DFT results

We ran r²SCAN on Zr$_2$Ir$_2$Zn in Immm and found that its interband imaginary permittivity ε″ at 3 eV is 15 and its interband imaginary permittivity ε″ at 5 eV is 12. We ran HSE06 + spin-orbit coupling on p-type conduction in cobalt arsenic sulfide in P2$_1$3 and found that its S at carrier concentration 1e+18 cm⁻³ and T = 900 K is 730 uV/K, its S at carrier concentration 1e+19 cm⁻³ and T = 900 K is 532 uV/K, its S at carrier concentration 1e+20 cm⁻³ and T = 900 K is 336 uV/K and its S at carrier concentration 1e+21 cm⁻³ and T = 900 K is 157 uV/K. When Ba$_3$Co$_4$Si$_{16}$ in I4/mmm is calculated with r²SCAN (remark: metallic, and in good metals electrons carry most of the heat), the B/G ratio is 4.95, the longitudinal speed of sound is 5.28 km/s, the speed of sound (transverse waves) is 2.11 km/s, the Debye sound velocity v$_D$ is 2.39 km/s, the Debye temperature is 275 K and the κ$_L$,min is 0.79 W/(m K). We ran r²SCAN on TiTa$_3$In$_2$C$_2$ in P3m1 and found that its absorption cross section per unit volume of a small sphere in water from 400 to 700 nm is 11 μm²/μm³ and its absorption cross section per unit volume of a small sphere in water from 700 to 1350 nm is 5.4 μm²/μm³. We ran r2SCAN+U+rVV10 on CuFe$_2$O$_2$F$_4$ in P4$_2$/mnm and found that its D$_{calc}$ is 4.81 g cm⁻³ and its E$_{hull}$ (compound itself excluded from the hull) is 38 meV per atom. We ran HSE on Ni$_6$SnSb in P-6m2 (superlattice with a 1 + 1 repeat) and found that its calculated E$_g$ is 0.00 eV. We ran r²SCAN on Pd$_4$GeAs in Pnma and found that its germanium electric field gradient (V$_{zz}$) is 1.75 ×10²¹ V/m², its Ge quadrupolar asymmetry parameter η$_Q$ is 0.73, its magnitude of e²qQ/h at the Ge site is 8.31 MHz, its max. NQR freq. (Ge) is 1.32 MHz, its arsenic electric field gradient (V$_{zz}$) is -6.21 ×10²¹ V/m² and its As quadrupolar asymmetry parameter η$_Q$ is 0.89. We ran r2SCAN+rVV10 on a neutral In vacancy (site 4 of 4) in In4Ga3As7 in P1 (28-atom cell, from the pure elements) (remark: doubtful: it includes the strain energy of another functional's geometry) and found that its defect formation energy is 3.70 eV. When NiPtSi in Pnma is calculated with HSE, the calculated E$_g$ is 0.00 eV. As measured, NiPtSi (P-62m) has a band gap of 0 eV (metallic, no gap). We ran r²SCAN on CaAg$_2$Au$_4$ in I4/mmm and found that its shear modulus G is 24.9 GPa, its E is 69.1 GPa, its Poisson's coefficient ν is 0.39, its D$_{calc}$ is 12.7 g cm⁻³, its incompressibility K is 102 GPa and its universal anisotropy index A^U is 0.96. When NaLi$_3$U$_2$Se$_6$ in C2/m is calculated with HSE, the calculated direct gap E$_g$^dir is 1.86 eV. We ran PBEsol+SOC on Ga$_3$Al$_3$P$_4$As$_2$ in P3m1 and found that its calculated min. direct gap is 1.391 eV. We ran HSE on KB$_3$S$_5$ in P1 and found that its lowest optical phonon frequency at Γ (imaginary shown as negative) is 63.77 cm-1. When MgCdTe2 in P3m1 is calculated with r2SCAN + spin-orbit coupling, the S$_a$ (undoped, 900 K) is -589 uV/K and the undoped c-axis Seebeck coefficient at 900 K is -734 uV/K. We ran r2SCAN+rVV10 with HSE06 band edges on a film of Sr$_3$SnO(100) on t-ZrO$_2$(001) (remark: this method failed a lab check: a barrier's change between two metals on one substrate) and found that its E$_c$ − E$_F$ at the interface is 0.82 eV and its E$_F$ − E$_v$ at the interface is 4.87 eV. We ran GGA-PBEsol on the (110) surface of In4PAs3 in Pmn21 (8.3 Å film) and found that its surface electron affinity (EA) is 4.15 eV. When NbPd$_{14}$Au in P4/mmm is calculated with r²SCAN, the calculated fundamental gap including spin–orbit effects is 0.00 eV. We ran r²SCAN on MgLa$_2$CrO$_6$ in R-3 ((0001) biaxial strain, ε = +0.8%) and found that its lattice parameter a is 5.574 Å, its c-axis length is 13.22 Å, its D$_{calc}$ is 6.304 g cm⁻³, its avg. NN distance r$_{NN}$ is 2.036 Å, its shortest O nearest-neighbour distance is 1.922 Å and its maximum first-shell bond length around oxygen is 2.044 Å. We ran r2SCAN with HSE06 band edges on zinc at an interstitial site (Zn$_{i}$) in germanium (at the chemical potential limit most favorable to the defect) and found that its ΔH$_f$ (E$_F$ = E$_{VBM}$ + E$_g$/2) is 2.69 eV. When Fe5SiB2 in I4/mcm is calculated with PBEsol+DMFT at 600 K with a fixed double counting, the relative DMFT spectral weight of the magnetic ions at the poorer gap edge (taken as 0 for no gap or a gap set by a wide band) is 0.00 %. When Pb6ZnSTe6 in R3m is calculated with HSE, the formation enthalpy is -0.43 eV atom⁻¹. When copper(II) hydrogen selenite in P2$_1$/c is calculated with r²SCAN, the shear modulus G is 17.7 GPa, the E is 45.1 GPa, the Poisson's coefficient ν is 0.28, the D$_{calc}$ is 3.83 g cm⁻³, the incompressibility K is 27.6 GPa and the universal anisotropy index A^U is 2.0. We ran MACE-MPA-0 (machine-learned potential) on TiNbCr$_4$ in F-43m and found that its lowest optical phonon frequency at Γ (imaginary shown as negative) is 150.7 cm-1. When a nickel atom occupying a cadmium lattice site (Ni$_{Cd}$) in Cd$_3$BeS$_4$ in I-42m (site at 0 0 0, multiplicity 2, Wyckoff letter a) is calculated with r2SCAN with HSE06 band edges, the ZPL (h⁺ capture at q = -1) is 2.21 eV, the Franck-Condon shift d$_{FC}$ for capture of a hole by a center of charge -1 is 0.33 eV, the average vibrational quantum for hole capture by a center of charge -1 is 36 meV, the lower-bound Huang-Rhys factor for capture of a hole by the defect with charge -1 is 9.1, the classical hole capture barrier (q = -1) is 2.73 eV and the PL peak position for radiative hole capture by the -1 charge state is 1.88 eV.